Simulation summary

* AgScS2 in R-3m, #166: HSE06 computed minimum direct energy gap 2.88 eV, computed E_gap with SO coupling 2.41 eV
* europous bromide in P4/n, #85: HSE06 computed minimum direct energy gap 3.35 eV
* BeTiN2 in Pna21, #33: r2SCANh computed minimum direct energy gap 3.58 eV, density 3.67 g cm⁻³, ΔE vs. competing phases 86 meV/atom
* Cs3Pb2I2Cl5 in I4/mmm, #139: HSE06 computed minimum direct energy gap 2.97 eV, computed E_gap with SO coupling 1.96 eV, computed direct band gap with SOC 1.96 eV
* C12H5N5O2S6 in P-1: HSE06 computed minimum direct energy gap 0.86 eV, computed E_gap with SO coupling 0.82 eV
* SnSiTe3 in P21/c: HSE06 computed minimum direct energy gap 1.64 eV
* K2NiF4-type distrontium stannate in I4/mmm, #139: HSE06 computed minimum direct energy gap 4.89 eV, computed E_gap with SO coupling 4.51 eV, computed direct band gap with SOC 4.88 eV; vs lab value: Sr2SnO4 (Cmce): optical gap = 4.6 eV (roughly, at an unstated temperature, by optical absorption)
* Rb2KLuBr6 in Fm-3m: HSE06 computed minimum direct energy gap 5.22 eV, computed E_gap with SO coupling 5.13 eV
* SrLu2H4O2 in I4/mmm: HSE06 computed minimum direct energy gap 2.81 eV
* NICl in P21/c, #14: r2SCAN+rVV10 computed minimum direct energy gap 1.68 eV, computed E_gap with SO coupling 1.60 eV
* Na3AlB4O9 in P21/m, #11: HSE06 computed minimum direct energy gap 6.77 eV, computed E_gap with SO coupling 6.77 eV
* AsTeCl in P3c1, #158: HSE06 computed minimum direct energy gap 2.03 eV
* Ba2BePaS5 in P21: HSE06 computed minimum direct energy gap 1.58 eV
* Pr2BiVO8 in I-4m2, #119: HSE06 (remark: 4f levels left out) computed minimum direct energy gap 3.32 eV
* K2AuU2Se6 in C2/m, #12: HSE06 computed minimum direct energy gap 0.92 eV
* K6OI2Cl2 in C2/m, #12: HSE06 computed minimum direct energy gap 3.00 eV, computed E_gap with SO coupling 3.00 eV, computed direct band gap with SOC 3.00 eV